First-principles data

Q: What does r2SCAN give for Al₂CS in I4̄2d, No. 122?
A: The field gradient Vzz (S) is -2.19 ×10²¹ V/m², the field gradient's asymmetry (S) is 0.00, the quadrupole coupling size (S) is 3.67 MHz and the highest NQR line (S) is 1.84 MHz.

Q: What does PBEsol give for BaSr in Pm-3m?
A: The density of states within about 0.2 eV of the Fermi level is 1.364 states/eV per atom, the mean Fermi velocity is 2.731 10⁵ m/s, the Drude plasma energy (mean over directions) is 2.524 eV and the resistivity times mean free path, ρλ (mean over directions) is 30.07 10⁻¹⁶ Ω m².

Task: estimate the BLYP result for mullite-type Bi₂Ga₄O₉.
Answer: lattice constant a 8.167 Å, lattice constant b 8.586 Å and lattice constant c 6.066 Å
As measured, it has a = 7.93, b = 8.31, c = 5.92 Å (diffraction, on the paper's own axes).

Q: What does MS0 give for the cadmium mercury sulfide Cd₃Hg₂S₅ in R3m, No. 160 (uniaxially strained by -2% along [0001])?
A: The volume is 25.6 Å³ per atom.

Task: estimate the r2SCAN result for the platinum tin antimonide Pt₅SnSb in P4/mmm, No. 123.
Answer: nearest neighbours (Pt–Sb) 2.69 Å and nearest neighbours (Pt–Sn) 2.84 Å

Q: What does PBEsol give for Mg2Sc3Cu in P4/mmm (remark: without LO-TO splitting)?
A: The highest zone-center phonon is 259 cm⁻¹.

Q: What does r2SCAN give for magnesium tungstate(001) surface in P2/c, No. 13 (O-terminated, with O and MgW beneath)?
A: The surface energy is 0.62 J/m².

Task: estimate the Boltzmann equation in r²SCAN result for gadolinium vanadate in I4₁/amd, No. 141 (remark: without scattering by spins).
Answer: ratio of the best direction's lattice thermal conductivity to the worst's at 300 K by the Boltzmann equation in r2SCAN 1.24, lattice thermal conductivity in its worst direction at 300 K by the Boltzmann equation in r2SCAN 7.51 W/(m K) and mean lattice thermal conductivity in r2SCAN at 300 K 8.11 W/(m K)
Experiment gives GdVO4 (I41/amd) a thermal conductivity of 9.9 W/(m K) (zircon, single crystal, along a, 300 K, undoped).

Q: What does HSE06 give for a vacant S site in cadmium sulfide in P6₃mc, No. 186 (2a (0, 0, 0.19))?
A: The transition level above valence band (+2/0) is 1.32 eV and the transition level below conduction band (+2/0) is 0.86 eV.

Task: estimate the HSE06 result for a slab cut parallel to the (110) plane of indium manganese iodide InMnI₃ (thickness: approx. 8 Å, indexing: ordered cell, substitution: Cl for outermost I).
Answer: electron affinity 3.22 eV

Q: What does r²SCAN+U give for LaBi3Ni4O12 in P1?
A: The bulk modulus is 136 GPa.

Q: What does r²SCAN+rVV10 give for RbAg2Sc3Te6 in C2/m?
A: The mean Bader basin volume (Rb) is 33.5 Å³, the mean Bader basin volume (Ag) is 21.8 Å³, the mean Bader basin volume (Sc) is 11.7 Å³ and the mean Bader basin volume (Te) is 42.9 Å³.

Q: What does r²SCAN+rVV10 give for Zn₂Sn₂Sb₃P(100) surface in C2, No. 5 (terminated by a half layer of Sb, with ZnSn beneath)?
A: The outer atoms move out from slab middle (Sb) is 0.11 Å.

Task: estimate the r2SCAN result for BiB₂O₄(OH) in P3₁, No. 144 (calculated at 300 K).
Answer: frequency below which heat is carried in 100 nm grains (50%) 150 cm-1 and frequency below which heat is carried in 100 nm grains (90%) 510 cm-1

Q: What does HSE06 give for the potassium cadmium neptunium oxide K₂CdNp₃O₁₂ in C2/m, No. 12?
A: The calculated band gap is 2.91 eV.

Task: estimate the r2SCAN result for Si₀.₆₈Zn₀.₁₅Al₀.₁₂La₀.₀₅O₁.₇₇ glass (remark: a learned potential made the glass).
Answer: static dielectric constant 5.894

Task: estimate the r²SCAN+rVV10 result for the 2D heterostructure MoTeS/PtTe₂ (remark: unreliable, as it has next to no gap).
Answer: binding energy 16.72 meV/Å², spacing 3.505 Å and interface dipole 0.306 eV

Q: What does r²SCAN with spin–orbit coupling give for the strontium zinc arsenide Sr₂Zn₂As₃ in C2/m, No. 12 (remark: The undoped crystal's own electrons and holes change the coefficient by 10 μV/K or more up to 10¹⁹ per cm³ at 600 K and up to 10¹⁹ at 900 K, and the second set's often at heavier doping and lower temperature too. Those values hang on the gap, and on giving electrons and holes the same relaxation time. r2SCAN usually makes a gap too narrow. HSE06 gives these bands a gap of 0.65 eV)?
A: The undoped Seebeck coefficient (third, 300 K) is -505 μV/K, the undoped Seebeck coefficient (third, 600 K) is -308 μV/K and the undoped Seebeck coefficient (third, 900 K) is -223 μV/K.

Q: What does PBE0 give for hexagonal chromium disilicide?
A: The calculated least direct gap is 2.33 eV.
When it is measured, the smallest direct gap is 0.67 eV (optical absorption).

Q: What does r²SCAN+rVV10 give for the silver zinc gallium selenide AgZnGaSe₃ in Cm, No. 8?
A: The highest phonon frequency is 289 cm-1, the highest longitudinal phonon frequency at gamma is 289 cm-1, the mean phonon frequency is 145 cm-1, the Debye temperature of the mean phonon frequency is 278 K, the widest phonon gap is 0 cm-1 and the zero point energy is 27.0 meV/atom.

Q: What does HSE06 give for SrGdAgS3 in C2/m?
A: The calculated least direct gap is 1.81 eV.

Task: estimate the r2SCAN result for ScPd₃Ga intermetallic in Cmcm, No. 63.
Answer: plasma frequency 4.83 eV, rms Fermi velocity 5.72 ×10⁵ m/s, resistivity times mean free path 12.8 ×10⁻¹⁶ Ω m², lowest plasma frequency 3.68 eV, highest plasma frequency 5.49 eV and resistivity times mean free path along best axis 10.4 ×10⁻¹⁶ Ω m²

Q: What does r2SCAN give for AgCuHgSiS₄ in I4̄, No. 82?
A: The strongest infrared line is 469 cm-1, the strongest infrared line's intensity is 1626 km/mol, the total infrared intensity is 2783 km/mol and the highest polar longitudinal frequency is 511 cm-1.

Q: What does r2SCAN give for LiSrC₃O₃N₃ in C2/c, No. 15?
A: The highest phonon frequency is 1604 cm-1, the highest longitudinal phonon frequency at gamma is 1604 cm-1, the mean phonon frequency is 653 cm-1, the Debye temperature of the mean phonon frequency is 1252 K, the widest phonon gap is 158 cm-1 and the zero point energy is 121.4 meV/atom.

Q: What does rMS-RPBEl give for Cd₂SnGeBi₄ in Ama2, No. 40 (remark: doubtful: it includes the strain energy of another functional's geometry)?
A: The formation energy is 0.14 eV per atom.

Q: What does r2SCAN give for the strontium rhodium hydride SrRh₂H₇ in Cmmm, No. 65?
A: The colour CIELAB (L*) is 79, the colour CIELAB (a*) is -1, the colour CIELAB (b*) is 13 and the colour CIELAB (C*) is 13.

Task: estimate the r²SCAN+rVV10 result for CrZr3S8 in R-3m (at 300 K) (remark: metallic, and in good metals electrons carry most of the heat; the lattice part leaves out scattering by electrons, so may be too high).
Answer: lattice thermal conductivity 5.1 W/(m K), isotopically pure lattice thermal conductivity 5.1 W/(m K), lattice thermal conductivity in 100 nm grains 3.0 W/(m K), lattice thermal diffusivity 3.0 mm²/s, isochoric heat capacity 1.71 MJ/(m³ K) and heat capacity weighted anharmonic linewidth percent of frequency 2.9

Task: estimate the r²SCAN+rVV10 result for NH₄AuWSe₄ in I4̄, No. 82.
Answer: calculated band gap 1.19 eV

Task: estimate the r2SCAN result for HfMo intermetallic in Imma, No. 74.
Answer: states at the Fermi level 0.83 per eV per atom

Task: estimate the PBEsol result for HfTi₂SbN₂(0001) surface in P6₃/mmc, No. 194.
Answer: surface energy 1.07 J/m²

Task: estimate the r²SCAN+rVV10 result for Ba₂GeAs₂ in P2₁/c, No. 14.
Answer: mean phonon frequency (Ba) 85 cm-1, mean phonon frequency (Ge) 166 cm-1 and mean phonon frequency (As) 131 cm-1

Task: estimate the PBEsol result for the cesium rubidium palladium hydride CsRbPdH₄ in P4̄n2, No. 118.
Answer: formation energy -0.31 eV per atom